## NaPH2Se2 (space group C2/m)
HSE06 results
computed bandgap: 3.1 eV

## calcium arsenide Ca2As (space group I4/mmm), (110)-oriented surface, terminated by half a layer of Ca over CaAs
r²SCAN+rVV10 results
γ_surf: 0.6 J/m^2

## Cd2ZnSe3 (space group I-4m2), at 6 GPa
r²SCAN0 results
computed lowest direct bandgap: 2.873 eV
measured: Cd2ZnSe3 (alloy, P63mc) at ambient pressure: band gap 1.99 eV (295 K, photoluminescence)

## rock-salt SrO
r2SCAN results
remark: no self-trapped carrier was found
self-trapping energy of the electron polaron: 0.00 eV

## CaF2-type PtAl2, -3.6% uniaxial strain along [001], other dimensions held
r2SCAN results
lowest ω_opt(Γ) (< 0 if imaginary): 255.3 cm^-1

## zinc-blende AlP (space group F-43m)
r2SCAN results
average Bader volume per Al atom: 6.3 Å³
average Bader volume per P atom: 34.8 Å³

## Cu2MnSnTe2Se2 (space group C2), at 300 K
r²SCAN+rVV10 results
cubic-to-harmonic force ratio in percent at classical thermal displacements: 23
percentage of the inverse lifetime of heat-carrying phonons due to four-phonon collisions: 16
percent of lattice heat conduction due to interband phonon tunneling: 2

## Y-Ga-Al compound YGa5Al (space group P4/mmm)
r2SCAN results
average Y Bader charge: 1.45 e
average Ga Bader charge: -0.49 e
average Al Bader charge: 1.00 e

## La-Y-Cu compound La5YCu6 (space group Immm)
r2SCAN results
electric field gradient V_zz at Y: 1.72 ×10²¹ V/m²
Y quadrupolar asymmetry parameter η_Q: 0.48

## platinum gold boride Pt3AuB (space group C2/m)
r2SCAN results
Pt 5d PDOS per atom integrated over occupied states: 8.9
occupied Pt 5d band centre relative to E_F: -3.55 eV
Au 5d PDOS per atom integrated over occupied states: 9.7
occupied Au 5d band centre relative to E_F: -3.96 eV
B 2p PDOS per atom integrated over occupied states: 2.4
occupied B 2p band centre relative to E_F: -5.56 eV

## C9H6F3N (space group P2_1/c)
r²SCAN+rVV10 results
shortest C–H distance: 1.08 angstrom
shortest C–N distance: 1.15 angstrom
shortest C–F distance: 1.35 angstrom
first-neighbor distance r(C–C): 1.39 angstrom

## potassium actinium zirconium oxide K2Ac2Zr3O10 (space group I4/mmm)
r2SCAN results
Zr 4d PDOS per atom integrated over occupied states: 1.8
mean energy of the filled zirconium 4d states measured from the valence band edge: -2.63 eV
O 2p PDOS per atom integrated over occupied states: 4.9
mean energy of the filled oxygen 2p states measured from the valence band edge: -1.62 eV

## CoSi (100) (P2_13) grown on MnO2 (100) (P4_2/mnm)
r²SCAN+rVV10 results
minimum interfacial distance: 1.66 angstrom
interface dipole potential: -2.49 eV

## CuFe(PO4)2 (space group P2_1/m)
r²SCAN+U results
b-axis electron effective mass: 0.41 mₑ
electron effective mass m_e* at 4° to [101]: 3.9 mₑ

## copper zinc aluminum telluride CuZn2AlTe4 (space group I-4)
r²SCAN+rVV10 results
cell volume per atom: 28 Å^3/atom

## Ti-Au-In compound Ti2Au2In (space group P4/mbm)
r2SCAN results
density of states at the Fermi level: 0.38 per eV per atom

## BaC2S2O6F6 (space group C2/c), hole-type charge carriers
r²SCAN + spin-orbit coupling results
remark: The holes are so heavy that they may hop rather than move in bands, which the calculation assumes
max. power factor/τ (T = 300 K): 8.8 ×10¹⁰ W/(m K² s)
max. power factor/τ (T = 600 K): 11 ×10¹⁰ W/(m K² s)
max. power factor/τ (T = 900 K): 10 ×10¹⁰ W/(m K² s)

## C12H10N2O3 (space group P-1)
r²SCAN+rVV10 shifted to the HSE06 gap results
direct absorption onset at α = 1 μm⁻¹: 2.92 eV
computed onset–gap separation (E_onset − E_gap): 0.00 eV
direct absorption onset at α = 10 μm⁻¹: 3.53 eV
direct optical absorption coefficient α at λ = 589 nm: 0.00 per μm
photovoltaic efficiency limit of a 0.5 μm film from direct optical transitions: 5.4 %

## Ag2HgSiS2Se2 (space group Fmm2)
HSE06 results
electron effective mass: 0.16 mₑ

## SrCu6Zn6 (space group Immm)
r2SCAN results
free-carrier plasma energy without interband screening: 5.48 eV
minimum Drude plasma frequency over polarization directions: 5.06 eV
lowest plasmon frequency: 11.47 eV
plasmonic FOM (−Re ε/Im ε) at 633 nm: 1.7
solar absorptivity of the opaque material: 21 %
T_vis of a 10 nm film: 32 %

## zirconium iridium silicide ZrIrSi (space group Pnma)
r2SCAN results
G-modulus: 120 GPa
elastic modulus (E): 303 GPa
Poisson's ratio: 0.27
theoretical density: 10.8 g/cc
bulk modulus B: 215 GPa
A^U: 0.09

## Hf-Co-Ni compound Hf6Co5Ni (space group Immm)
r2SCAN results
cell volume per atom: 16 Å^3/atom

## orthorhombic SrH2(001) surface
r²SCAN+rVV10 results
γ_surf: 0.7 J/m^2

## TaB (space group Cmcm), dilute Co solute
r2SCAN results
remark: it replaces B; with a chemical potential of -1.6 eV for the replaced atom
heat of solution with respect to the pure elemental solute: 0.94 eV